At the r²SCAN level, TiDyO3Cl (C2/m, monoclinic) shows a C46 of 5.4 GPa.

According to r²SCAN, intermetallic Y4PtGa12 (Im-3m, cubic) has a maximum phonon wavenumber of 216 1/cm, a mean vibrational frequency of 141 1/cm, a θ_D (from mean phonon frequency) of 270 K, a maximum phonon gap width Δω_max of 0 1/cm, a zero-point energy correction of 26.2 meV atom⁻¹ and a specific heat at constant volume at 298 K of 0.293 kJ/(kg K).

At the HSE level, Ge replacing Si (next to 5 Si, 4 V and 1 W) in vanadium tungsten molybdenum silicide VW2MoSi8 (P4/mmm, tetragonal) (1 out of 32) shows a substitution energy of 0.63 eV.

According to r2SCAN0, tetragonal thallium indium diselenide has a calculated energy gap of 2.09 eV. As measured, it has a band gap of 1.12 eV (thermal gap from electrical transport).